First-principles data

WTaCe2N6 (space group No. 14) was studied in HSE06, where its theoretical Eg equals 0.0 eV.
Within r²SCAN, Al6Si5 (space group R-3c) (at 5 GPa) is found to have a theoretical Eg of 0.7 eV.
ZnYPO (space group No. 166) (+4.5% shear deformation between [1-100] and [11-20]) was studied in r²SCAN, where its theoretical Eg equals 1.2 eV.
ZnRhCa2O6 (space group No. 12) was studied in MGGAC, where its theoretical Eg equals 0.2 eV.
Within HSE06, TiLi2K2Se4 (space group No. 21) (+1.5% shear deformation between [100] and [001]) is found to have a theoretical Eg of 2.7 eV.
Within HSE06, Cs2HfO2F4 (space group No. 5) is found to have a theoretical Eg of 5.7 eV.
BiCaO3 (space group No. 146) was studied in r²SCAN, where its theoretical Eg equals 2.3 eV.
Within HSE06+D3, ordered Cd0.5Zn0.5GeAs2 (space group No. 82) is found to have a theoretical Eg of 1.0 eV.
ZrWMo2O8 (space group Cmc21) was studied in HSE06, where its theoretical Eg equals 2.1 eV.
Within HSE06, mercuric bromide (space group No. 36) is found to have a theoretical Eg of 3.3 eV. Experiment gives it a band gap of 3.3 eV.
MgFrSb (space group No. 129) was studied in r²SCAN+rVV10, where its theoretical Eg equals 1.1 eV.
Within v2-sregTM, Cr2InB2 (space group Cmmm) (+4.5% uniaxial strain along [010], other dimensions held) is found to have a theoretical Eg of 0.0 eV.
titanium dioxide (space group No. 164) was studied in HSE06+D3(BJ), where its theoretical Eg equals 4.2 eV. Experiment gives TiO2 (phase not stated) a band gap of 3.04 eV.
Within LDA, TlAgNaPO4 (space group No. 82) is found to have a theoretical Eg of 2.4 eV.
ordered Ga0.75Al0.25N (space group No. 121) (+2.4% equibiaxial strain in (001), other strain components zero) was studied in HSE06, where its theoretical Eg equals 3.2 eV. When Ga0.75Al0.25N (alloy, amorphous) is measured, the optical gap is 4.1 eV (film, from transmission cutoff near 300 nm, UV-visible transmission).
Within rMGGAC, AlGa2N2P (space group No. 44) (+2.4% equibiaxial strain in (001), other strain components zero) (remark: doubtful: the run may have ended in a false, metastable or unconverged electronic or spin state) is found to have a theoretical Eg of 1.1 eV.
Within GW (G0W0@r²SCAN), ZnBaTe2O7 (space group No. 40) is found to have a theoretical Eg of 4.1 eV.
Within rMS-RPBEl, AlFe3Ti2 (space group No. 123) (uniaxial [001] strain of +3%) is found to have a theoretical Eg of 0.0 eV.
ScTl2RbF6 (space group No. 14) was studied in HSE06, where its theoretical Eg equals 5.7 eV.
Within HSE06, wurtz-stannite MnCu2SiS4 is found to have a theoretical Eg of 2.9 eV.
Within HSE06, 6R-tantalum disulfide (space group No. 160) is found to have a theoretical Eg of 0.0 eV.
Within r²SCAN+D3(BJ), delta-gallium selenide (space group No. 186) (uniaxial [1-100] strain of +1.2%) is found to have a theoretical Eg of 1.3 eV. In experiments on GaSe (P63mc), the band gap is 3.5 eV (film, 1 layer, 77 K, scanning tunnelling spectroscopy).
Within r²SCAN, PtDyGe2 (space group No. 71) (remark: 4f levels left out) is found to have a theoretical Eg of 0.0 eV.
Within r²SCAN0, ordered Cd0.5Zn0.5SnSb2 (space group No. 82) (pressure: 4.5 GPa) is found to have a theoretical Eg of 1.5 eV.